- yttrium hexaboride (Pm-3m), under biaxial strain of +1.5% in the (001) plane: PBEsol mean atomic volume 9.9 Å^3/atom
- carbon bisulfide (Cmce): r2SCAN+D4 mean atomic volume 26.1 Å^3/atom
- Al2B2P2O11 (Cm): PBE mean atomic volume 22.1 Å^3/atom
- ScBeGe (I41md): r²SCAN mean atomic volume 15.7 Å^3/atom
- CsAlSbCl7 (P3m1): PBE mean atomic volume 38.3 Å^3/atom
- cubic Ba2BiSbO6: HSE06 mean atomic volume 15.7 Å^3/atom; vs measured: volume = 15.79 Å³/atom (diffraction)
- BaAlGeH (P3m1), under uniaxial strain of -1.6% in the [0001] direction: PBEsol mean atomic volume 20.5 Å^3/atom; vs measured: unstrained BaAlGeH (P3m1): volume = 21.32 Å³/atom (300 K, diffraction)
- titanium(II) oxide (P-6m2): PW91 mean atomic volume 9.8 Å^3/atom; vs measured: TiO (Fm-3m): volume = 9.89 Å³/atom (diffraction)
- TlYO3 (R-3): r²SCAN mean atomic volume 14.5 Å^3/atom
- Rb2AgFeCl6 (C2/m): r2SCAN+rVV10 mean atomic volume 25.4 Å^3/atom
- NaAlSiO4 (P1): r2SCAN+rVV10 mean atomic volume 13.4 Å^3/atom; vs measured: NaAlSiO4 (P32): volume = 13.44 Å³/atom (300 K, diffraction)
- hexagonal Ni3Sn: r²SCAN mean atomic volume 12.5 Å^3/atom; vs measured: volume = 12.89 Å³/atom (diffraction)